First-principles data

orthorhombic CaLaNi2Al4 in No. 38 by DFT-r2SCAN → cell volume per atom 19.3 Å3/atom
trigonal CaMg2As2 in No. 164 by DFT-r2SCAN → cell volume per atom 23.3 Å3/atom; vs experiment: volume 23.26 Å³/atom (diffraction)
orthorhombic GeSe2 (germanium diselenide) in No. 72 by r2SCAN+rVV10 → cell volume per atom 29.0 Å3/atom
AuNb(PO4)2 in C2/m by DFT-r2SCAN → cell volume per atom 16.1 Å3/atom
tetragonal PdNiSn2 in No. 99, +3% biaxial strain in the (001) plane by DFT-r2SCAN → cell volume per atom 18.8 Å3/atom
rhombohedral CaAsS3 in No. 148 by r2SCAN+D3(BJ) → cell volume per atom 24.7 Å3/atom
trigonal SrMg2PAs in No. 156 by DFT-PBEsol → cell volume per atom 23.6 Å3/atom
β-calcium nitride by DFT-r2SCAN → cell volume per atom 18.1 Å3/atom
Hf2TiS6 in P-3m1 by HSE06+D3(BJ) → cell volume per atom 20.1 Å3/atom
orthorhombic Ni5PdGe3 in No. 38 by MACE-MPA-0 (machine-learned potential) (remark: doubtful: it relaxed to a cell whose proportions differ from the given one's by over 8%) → cell volume per atom 12.8 Å3/atom
triclinic Ca13Pd2 in No. 2 by DFT-r2SCAN → cell volume per atom 38.9 Å3/atom
cubic Ba2FeTaO6 (barium iron tantalate) in No. 225 by DFT-PBEsol (remark: not the ground state) → cell volume per atom 13.2 Å3/atom
rhombohedral MgIn2Se4 (magnesium indium selenide) in No. 166 by MACE-MPA-0+D3(BJ) (machine-learned potential) → cell volume per atom 27.3 Å3/atom
orthorhombic TiSb2O7 in No. 18, no spin by r2SCAN+rVV10 → cell volume per atom 11.1 Å3/atom
orthorhombic Ca2PtO4 in No. 65 by DFT-PBEsol → cell volume per atom 14.3 Å3/atom
AuGa2Sb3As6 in P3m1 by r2SCAN+D3(BJ) → cell volume per atom 27.9 Å3/atom
monoclinic Ga8Te5Se2S in No. 6 by PET-OMAD-S+D3(BJ) (machine-learned potential) → cell volume per atom 25.9 Å3/atom
Y2Cu3Al2 in C2/m by GAM → cell volume per atom 18.5 Å3/atom
trigonal Ni2Ag2In5Bi in No. 156, -1.5% biaxial strain in the (0001) plane by DFT-PBEsol → cell volume per atom 20.4 Å3/atom
orthorhombic TaNb12Au3 in No. 47 by DFT-r2SCAN → cell volume per atom 17.9 Å3/atom
monoclinic Ni9Sc2O12 in No. 12 by r2SCAN+U → cell volume per atom 9.8 Å3/atom
triclinic C15H12N6O3Zn in No. 2 by r2SCAN+rVV10 → cell volume per atom 10.9 Å3/atom
rhombohedral MgCdSn2O6 in No. 146 by MS1 → cell volume per atom 12.3 Å3/atom
Chevrel-phase Mo3Te4 by HISS → cell volume per atom 25.7 Å3/atom; vs experiment: volume 24.94 Å³/atom (293 K, diffraction)
monoclinic Si2C3 in No. 12, -1% uniaxial strain along [100] by GFN1-xTB (tight binding) → cell volume per atom 10.4 Å3/atom
monoclinic ZrTaMoSi6 in No. 3 by BLYP → cell volume per atom 15.7 Å3/atom
Fe2CoPt2Ni3 in Pmmm, at 4 GPa by DFT-r2SCAN → cell volume per atom 12.1 Å3/atom
monoclinic AgAu3Zn6 in No. 11 by DFT-r2SCAN → cell volume per atom 15.3 Å3/atom
orthorhombic Zr2Zn in No. 63 by DFT-r2SCAN → cell volume per atom 20.0 Å3/atom
orthorhombic Gd2SnS5 in No. 55 by DFT-r2SCAN → cell volume per atom 21.2 Å3/atom; vs experiment: volume 20.85 Å³/atom (293 K, diffraction)
trigonal S (sulfur) in No. 154 by HSE06+D3 → cell volume per atom 26.8 Å3/atom; vs experiment: S (Fddd): volume 25.52 Å³/atom (diffraction)
rhombohedral Li2TaBiO6 in No. 146, +0.5% biaxial strain in the (0001) plane by DFT-r2SCAN → cell volume per atom 11.1 Å3/atom